First-principles data

HSE06 + SOC run on In0.375Al0.625As0.5625Sb0.4375/In0.75Ga0.25As on InAs0.5625P0.4375(001) finished: conduction band offset (In₀.₇₅Ga₀.₂₅As relative to In₀.₃₇₅Al₀.₆₂₅As₀.₅₆₂₅Sb₀.₄₃₇₅) = -0.977 eV, valence band offset (In₀.₃₇₅Al₀.₆₂₅As₀.₅₆₂₅Sb₀.₄₃₇₅ relative to In₀.₇₅Ga₀.₂₅As) = 0.100 eV, calculated band gap E_g of In₀.₃₇₅Al₀.₆₂₅As₀.₅₆₂₅Sb₀.₄₃₇₅ = 1.266 eV, calculated band gap E_g of In₀.₇₅Ga₀.₂₅As = 0.389 eV
vdW-DF run on Ta₂Si (ditantalum silicide) in #140, Fe dopant on a Si site (FeSi), 1 out of 8 finished: density of states N(E) averaged over approximately E_F ± 0.4 eV = 0.594 states/eV per atom
r2SCAN+rVV10 run on beta-cuprous iodide in #164 finished: G = 12.0 GPa, E = 31.0 GPa, Poisson ratio = 0.29, volumetric mass density = 6.04 g/cm3, bulk modulus = 23.3 GPa, universal anisotropy index A^U = 1.8; vs measured: CuI (F-43m): bulk modulus = 36.6 GPa (powder, high-pressure neutron diffraction); CuI (marshite, F-43m): density = 5.63 g/cm³
r2SCAN with HSE06 band edges run on Mg₂GaPN₄ in #31, O dopant on a N site (ON), Wyckoff position 2a at (0, 0.66, 0.67), chemical potentials most favourable to the defect finished: defect formation energy with E_F halfway between the VBM and CBM = 0.89 eV
PBEsol+DMFT run on TaNbGe in #69, [001] axis strained uniaxially by -2% finished: largest persistent d-electron local moment in the paramagnet = 0.048 μB, largest instantaneous d-electron local moment = 1.729 μB, quasiparticle mass enhancement = 1.052
r2SCAN run on BaZrSi₃O₉ (barium zirconium trisilicate) in #188 finished: 1D u_rms(Ba) at 0 K = 0.042 Å, 1D u_rms(Zr) at 0 K = 0.034 Å, 1D u_rms(Si) at 0 K = 0.041 Å, 1D u_rms(O) at 0 K = 0.059 Å
HSE06 run on La₂Au in #225 finished: minimum optical phonon frequency ω_min at the Γ point (imaginary modes negative) = 72.37 cm⁻¹
r2SCAN run on Sc₃Zr₄Al in #71 finished: plasma energy = 2.86 eV, √⟨v_F²⟩ = 3.01 ×10⁵ m/s, ρ_0λ product = 19.5 ×10⁻¹⁶ Ω m², lowest plasma frequency ω_p = 2.06 eV, largest intraband plasma frequency = 3.91 eV, best-axis ρλ = 11.2 ×10⁻¹⁶ Ω m²
r2SCAN run on Ba₆RhPt₂Au in #146 finished: C11 = 37.8 GPa, C12 = 20.1 GPa, C13 = 19.3 GPa, C33 = 38.5 GPa, C44 = 12.6 GPa, C14 = -1.0 GPa
HSE06 run on amorphous Si4O5N2, Zr on Si's site (remark: this method missed its lab check in oxides; a learned potential made the glass; HSE06 spreads holes too much in silica; only 3 of 6 sites gave a value) finished: σ[ε_vert(-1→0) − E_VBM] over sites = 1.15 eV
SevenNet-0 (machine-learned potential) run on Ta₂NbN₃ in #38 finished: formation enthalpy = -1.02 eV/atom
r2SCAN run on Eu2Pd3 in Immm finished: minimum optical phonon frequency ω_min at the Γ point (imaginary modes negative) = 62.12 cm⁻¹